Simulation summary

Calculations on Mg2BN2Br (C2/c) with r²SCAN yield a volume of 15.4 Å³/atom.

Calculations on ScMnBr6 (C2/m) with r2SCAN+U+rVV10 yield a volume of 28.1 Å³/atom.

Calculations on SnPbSr2O6 (P2_1/c) with GAM yield a volume of 14.8 Å³/atom.

Calculations on PtCo2Ti (P4/mmm) with BEEF-vdW yield a volume of 13.1 Å³/atom.

Calculations on Cd5SSe2Te2 (R3m) with LDA yield a volume of 23.2 Å³/atom.

Calculations on BeZr2P (P2_1/m) with r²SCAN yield a volume of 16.1 Å³/atom.

Calculations on HoErO2Se (P21/m) with r²SCAN yield a volume of 18.0 Å³/atom.

With r2SCAN+U, we obtain for FeRb2F5 (P4/mmm) a volume of 19.1 Å³/atom. As measured, FeRb2F5 (Pnma) has a volume of 16.48 Å³/atom (diffraction).

With r2SCAN+rVV10, we obtain for C13H13O5PW (P-1) a volume of 10.5 Å³/atom.

With Stillinger-Weber (force field), we obtain for Cd5S4Se (Cm) (+4.5% uniaxial strain along [010]) a volume of 26.0 Å³/atom.

With r2SCAN+rVV10, we obtain for AlZnBiSe4 (P4/nnc) a volume of 24.5 Å³/atom.

Calculations on Sc6C2Sb3 (I4/mmm) with r²SCAN yield a volume of 20.9 Å³/atom.

Calculations on Hf3Fe8Al (R3m) with r²SCAN yield a volume of 14.0 Å³/atom.

Calculations on ScB3N4 (P-4m2) with r2SCAN+D3(BJ) yield a volume of 7.5 Å³/atom.

Calculations on Mo3TiS2Te6 (P3m1) (external pressure of 3 GPa) with r2SCAN+rVV10 yield a volume of 22.5 Å³/atom.

Calculations on CdLiCsF6 (P312) with MS0 yield a volume of 18.3 Å³/atom.

With r2SCAN+rVV10, we obtain for LiNaTe (Pnma) a volume of 24.1 Å³/atom. Measurements on it find a volume of 25.07 Å³/atom (diffraction).

Calculations on Cd2MgSe3 (C2) with PBEsol yield a volume of 24.3 Å³/atom.

With optB88-vdW, we obtain for AlCu2Ti (Fm-3m) a volume of 13.8 Å³/atom. In the lab, it shows a volume of 13.66 Å³/atom (diffraction).

With r2SCAN+rVV10, we obtain for C14H15BrClN3O3 (P-1) a volume of 9.9 Å³/atom.

Calculations on KRb3Cs2I6 (C2/m) with r2SCAN+rVV10 yield a volume of 50.4 Å³/atom.

Calculations on RuCoTa (P6_3/mmc) with HISS yield a volume of 13.3 Å³/atom.

Calculations on BaSrGa2 (P4/mmm) with r²SCAN yield a volume of 31.6 Å³/atom.

Calculations on CoGaAl2 (Cmcm) with HSE06 yield a volume of 13.9 Å³/atom.